Crystal & Space group & Theory & Remark & Result & lab value \\
\hline
Rb4PI & R-3m & GGA-PBEsol & - & single-crystal elastic constant C33 11.93 GPa; single-crystal elastic constant C44 4.82 GPa; VRH Poisson's ratio 0.290; longitudinal sound velocity vl (polycrystalline) 2.316 km s⁻¹; transverse elastic wave velocity in the polycrystal 1.260 km s⁻¹; Debye temperature ΘD from the average sound velocity 114.8 K & - \\
orthorhombic Fe4O5 & Cmcm, No. 63 & revPBE & - & single-crystal elastic constant C33 207 GPa; single-crystal elastic constant C44 53.7 GPa; single-crystal elastic constant C66 53.6 GPa & - \\
W2NbSb & P42/mmc & GGA-PBEsol & - & single-crystal elastic constant C33 381.6 GPa; single-crystal elastic constant C44 93.15 GPa; VRH Poisson's ratio 0.302; longitudinal sound velocity vl (polycrystalline) 5.155 km s⁻¹; transverse elastic wave velocity in the polycrystal 2.746 km s⁻¹; Debye temperature ΘD from the average sound velocity 356.2 K & - \\
rock-salt YbSe & Fm-3m & HSEsol & - & single-crystal elastic constant C33 133 GPa; single-crystal elastic constant C44 29.7 GPa; single-crystal elastic constant C66 29.7 GPa & - \\
bcc sodium & - & GGA-PBEsol & - & single-crystal elastic constant C33 9.0 GPa; single-crystal elastic constant C44 6.4 GPa; single-crystal elastic constant C66 6.4 GPa & C44 4.2 GPa (300 K) \\
tetragonal NaScGeO4 & I-4, No. 82 & GGA-PBEsol & - & single-crystal elastic constant C33 60.54 GPa; single-crystal elastic constant C44 22.95 GPa; VRH Poisson's ratio 0.315; longitudinal sound velocity vl (polycrystalline) 4.559 km s⁻¹; transverse elastic wave velocity in the polycrystal 2.372 km s⁻¹; Debye temperature ΘD from the average sound velocity 312.4 K & - \\
titanium aluminum carbide 312 MAX phase & - & LAK & - & single-crystal elastic constant C33 325 GPa; single-crystal elastic constant C44 133 GPa; single-crystal elastic constant C66 151 GPa & - \\
rhombohedral bismuth telluride & R-3m, No. 166 & LAK & - & single-crystal elastic constant C33 21.5 GPa; single-crystal elastic constant C44 9.7 GPa; single-crystal elastic constant C66 20.6 GPa & C33 47.68 GPa (single crystal, 300 K, sound velocity), C44 25 GPa (Brillouin scattering near the c axis), C66 23.35 GPa (single crystal, 300 K, sound velocity) \\
Mn5Pt4Au & P4/mmm & GGA-PBEsol & not the ground state & single-crystal elastic constant C33 223.5 GPa; single-crystal elastic constant C44 102.8 GPa; maximum local spin moment 3.806 μB; VRH Poisson's ratio 0.333; longitudinal sound velocity vl (polycrystalline) 4.266 km s⁻¹; transverse elastic wave velocity in the polycrystal 2.135 km s⁻¹ & - \\
KHI2 & P63/mmc & GGA-PBEsol & - & single-crystal elastic constant C33 17.95 GPa; single-crystal elastic constant C44 0.92 GPa; maximum zone-centre phonon frequency ω_max of the modelled cell 1353 1/cm; VRH Poisson's ratio 0.422; longitudinal sound velocity vl (polycrystalline) 1.898 km s⁻¹; transverse elastic wave velocity in the polycrystal 0.696 km s⁻¹ & - \\
tetragonal NaAlSe2 & I4/mcm, No. 140 & optPBE-vdW & - & single-crystal elastic constant C33 106.5 GPa; single-crystal elastic constant C44 14.80 GPa; VRH Poisson's ratio 0.346 & - \\
tetragonal AgCd2InSe4 & I-42m, No. 121 & r²SCAN & - & single-crystal elastic constant C33 61.98 GPa; single-crystal elastic constant C44 20.42 GPa; VRH Poisson's ratio 0.374; longitudinal sound velocity vl (polycrystalline) 3.564 km s⁻¹; transverse elastic wave velocity in the polycrystal 1.597 km s⁻¹; Debye temperature ΘD from the average sound velocity 175.8 K & - \\
lillianite Pb3Bi2S6 & - & OFR2 & - & single-crystal elastic constant C33 93.4 GPa; single-crystal elastic constant C44 2.2 GPa; single-crystal elastic constant C66 38.9 GPa & - \\
FeOCl & Pmmn & r²SCAN & - & single-crystal elastic constant C33 16.7 GPa; single-crystal elastic constant C44 6.1 GPa; single-crystal elastic constant C66 54.2 GPa & - \\
B1 hafnium nitride & - & LAK & - & single-crystal elastic constant C33 601 GPa; single-crystal elastic constant C44 121 GPa; single-crystal elastic constant C66 121 GPa & C44 150 GPa (rock salt) \\